Calculations on GaMo3C2 (P63/mmc) with PET-OMAD-S (machine-learned potential) yield a volume per atom of 12.0 Å³ per atom.

Calculations on Rb3CeNd2Se6 (C2/m) with r²SCAN+rVV10 yield a volume per atom of 32.4 Å³ per atom.

With r²SCAN, we obtain for Ba2PtAl (R3m) a volume per atom of 38.2 Å³ per atom.

With LDA, we obtain for TlLi2I3 (P-4m2) (at p = 4 GPa) a volume per atom of 27.7 Å³ per atom.

Calculations on WVNbTa (Pmmm) with r²SCAN yield a volume per atom of 16.6 Å³ per atom.

With r²SCAN+rVV10, we obtain for SnZnSb2 (P-4m2) a volume per atom of 31.1 Å³ per atom.

With LDA, we obtain for TaLu2N3O (Immm) a volume per atom of 12.8 Å³ per atom.

Calculations on WNiSiO6 (P1) with r²SCAN+U yield a volume per atom of 11.7 Å³ per atom.

Calculations on Ni2IrNb3 (P4/mmm) with r²SCAN yield a volume per atom of 14.7 Å³ per atom.

In the lab, GeO2 (P42/mnm) shows a volume of 9.26 Å³/atom (diffraction). With PBEsol, we obtain for alpha-cristobalite GeO2 (P41212) a volume per atom of 14.9 Å³ per atom.

Calculations on SnGe2STe2 (P-3m1) (at p = 1 GPa) with PBEsol yield a volume per atom of 24.5 Å³ per atom.

Calculations on TaSe2H (Cm) with HSE06+D3 yield a volume per atom of 16.9 Å³ per atom.

With r²SCAN, we obtain for Cd2KF6 (P-31m) a volume per atom of 17.9 Å³ per atom.

With HSE06, we obtain for Cu2Pt3 (R-3m) a volume per atom of 14.0 Å³ per atom.

With r²SCAN, we obtain for PdNiMo (Imm2) a volume per atom of 13.5 Å³ per atom.

Measurements on MgSiP2 (I-42d) find a volume of 20.65 Å³/atom (diffraction). With HSE06, we obtain for chalcopyrite MgSiP2 (I-42d) a volume per atom of 20.8 Å³ per atom.

With r²SCAN, we obtain for ZnPt2Hf (Fm-3m) a volume per atom of 16.3 Å³ per atom.

With r²SCAN, we obtain for ZrBeAcN3 (P21/m) a volume per atom of 13.7 Å³ per atom.

Calculations on Pb8Cr7SiO32 (P1) with r²SCAN yield a volume per atom of 14.7 Å³ per atom.

With MS0, we obtain for GaAgMgCa (F-43m) a volume per atom of 21.4 Å³ per atom.

Calculations on BeCu4Hf (R3m) with r²SCAN yield a volume per atom of 12.4 Å³ per atom.

Calculations on Ta3Sb4 (I4/mmm) with r²SCAN+rVV10 yield a volume per atom of 24.1 Å³ per atom.

With r²SCAN, we obtain for Hf4TiN4 (I4/m) a volume per atom of 12.4 Å³ per atom.

With r²SCAN+D3(BJ), we obtain for HfNF (R-3m) a volume per atom of 11.4 Å³ per atom.